Calculated properties

MnF4 (space group P21/c)
functional: r2SCAN+U+rVV10
high-frequency edge of the phonon DOS: 799 cm⁻¹
frequency of the uppermost LO branch as q → 0: 799 cm⁻¹
centroid of the phonon DOS: 351 cm⁻¹
Debye temperature from the mean phonon frequency: 672 K
width of the widest forbidden frequency range between phonon bands: 61 cm⁻¹
E_ZPE: 65.2 meV/atom

K6MgO4 (space group P63mc)
functional: r2SCAN
high-frequency edge of the phonon DOS: 516 cm⁻¹
frequency of the uppermost LO branch as q → 0: 516 cm⁻¹
centroid of the phonon DOS: 211 cm⁻¹
Debye temperature from the mean phonon frequency: 404 K
width of the widest forbidden frequency range between phonon bands: 46 cm⁻¹
E_ZPE: 39.2 meV/atom

Li2VO(SO4)2 (space group I4cm)
functional: r2SCAN+U
high-frequency edge of the phonon DOS: 1350 cm⁻¹
frequency of the uppermost LO branch as q → 0: 1341 cm⁻¹
centroid of the phonon DOS: 505 cm⁻¹
Debye temperature from the mean phonon frequency: 969 K
width of the widest forbidden frequency range between phonon bands: 243 cm⁻¹
E_ZPE: 93.9 meV/atom

CrUO4 (space group Pbcn)
functional: r2SCAN+U
high-frequency edge of the phonon DOS: 725 cm⁻¹
centroid of the phonon DOS: 352 cm⁻¹
Debye temperature from the mean phonon frequency: 675 K
width of the widest forbidden frequency range between phonon bands: 29 cm⁻¹
E_ZPE: 65.4 meV/atom
cV(298 K): 0.327 J g⁻¹ K⁻¹

gamma-AlH3
functional: r2SCAN
high-frequency edge of the phonon DOS: 2148 cm⁻¹
frequency of the uppermost LO branch as q → 0: 2148 cm⁻¹
centroid of the phonon DOS: 921 cm⁻¹
Debye temperature from the mean phonon frequency: 1766 K
width of the widest forbidden frequency range between phonon bands: 153 cm⁻¹
E_ZPE: 171.2 meV/atom

ordered GeSe0.25S0.75 (space group P-1)
functional: r2SCAN+rVV10
high-frequency edge of the phonon DOS: 326 cm⁻¹
centroid of the phonon DOS: 170 cm⁻¹
Debye temperature from the mean phonon frequency: 326 K
width of the widest forbidden frequency range between phonon bands: 31 cm⁻¹
E_ZPE: 31.6 meV/atom
cV(298 K): 0.401 J g⁻¹ K⁻¹

Ba2GeSi3O10 (space group P21)
functional: r2SCAN
high-frequency edge of the phonon DOS: 1144 cm⁻¹
frequency of the uppermost LO branch as q → 0: 1144 cm⁻¹
centroid of the phonon DOS: 447 cm⁻¹
Debye temperature from the mean phonon frequency: 857 K
width of the widest forbidden frequency range between phonon bands: 63 cm⁻¹
E_ZPE: 83.1 meV/atom

Ca3(SeO4)(TeO3)2 (space group P21)
functional: r2SCAN
high-frequency edge of the phonon DOS: 903 cm⁻¹
frequency of the uppermost LO branch as q → 0: 903 cm⁻¹
centroid of the phonon DOS: 345 cm⁻¹
Debye temperature from the mean phonon frequency: 662 K
width of the widest forbidden frequency range between phonon bands: 200 cm⁻¹
E_ZPE: 64.1 meV/atom

YAgO2 (space group P63/mmc)
functional: r2SCAN
high-frequency edge of the phonon DOS: 650 cm⁻¹
centroid of the phonon DOS: 279 cm⁻¹
Debye temperature from the mean phonon frequency: 534 K
width of the widest forbidden frequency range between phonon bands: 20 cm⁻¹
E_ZPE: 51.8 meV/atom
cV(298 K): 0.363 J g⁻¹ K⁻¹

BaZn(SeO4)2 (space group R-3)
functional: r2SCAN
high-frequency edge of the phonon DOS: 917 cm⁻¹
frequency of the uppermost LO branch as q → 0: 911 cm⁻¹
centroid of the phonon DOS: 372 cm⁻¹
Debye temperature from the mean phonon frequency: 713 K
width of the widest forbidden frequency range between phonon bands: 350 cm⁻¹
E_ZPE: 69.1 meV/atom

Ta2O5 (space group Pbam)
functional: r2SCAN
high-frequency edge of the phonon DOS: 1029 cm⁻¹
frequency of the uppermost LO branch as q → 0: 1025 cm⁻¹
centroid of the phonon DOS: 376 cm⁻¹
Debye temperature from the mean phonon frequency: 722 K
width of the widest forbidden frequency range between phonon bands: 144 cm⁻¹
E_ZPE: 70.0 meV/atom

epsilon-Mg2(PO4)(OH)
functional: r2SCAN
high-frequency edge of the phonon DOS: 3730 cm⁻¹
frequency of the uppermost LO branch as q → 0: 3730 cm⁻¹
centroid of the phonon DOS: 612 cm⁻¹
Debye temperature from the mean phonon frequency: 1174 K
width of the widest forbidden frequency range between phonon bands: 2486 cm⁻¹
E_ZPE: 113.8 meV/atom

PrCd (space group Pm-3m)
functional: r2SCAN
high-frequency edge of the phonon DOS: 126 cm⁻¹
centroid of the phonon DOS: 79 cm⁻¹
Debye temperature from the mean phonon frequency: 152 K
width of the widest forbidden frequency range between phonon bands: 0 cm⁻¹
E_ZPE: 14.8 meV/atom
cV(298 K): 0.194 J g⁻¹ K⁻¹

Sc2Pd3Cu (space group P-3m1)
functional: r2SCAN
high-frequency edge of the phonon DOS: 264 cm⁻¹

C2H6N4O (space group P21/c)
functional: r2SCAN+rVV10
high-frequency edge of the phonon DOS: 3608 cm⁻¹
frequency of the uppermost LO branch as q → 0: 3608 cm⁻¹
centroid of the phonon DOS: 1166 cm⁻¹
Debye temperature from the mean phonon frequency: 2236 K
width of the widest forbidden frequency range between phonon bands: 868 cm⁻¹
E_ZPE: 216.8 meV/atom

Gd2Zr2O7 (space group C2/m)
functional: r2SCAN
high-frequency edge of the phonon DOS: 881 cm⁻¹
frequency of the uppermost LO branch as q → 0: 881 cm⁻¹
centroid of the phonon DOS: 322 cm⁻¹
Debye temperature from the mean phonon frequency: 618 K
width of the widest forbidden frequency range between phonon bands: 65 cm⁻¹
E_ZPE: 60.0 meV/atom
experiment: Gd2Zr2O7 (Fd-3m): Debye temperature 513 K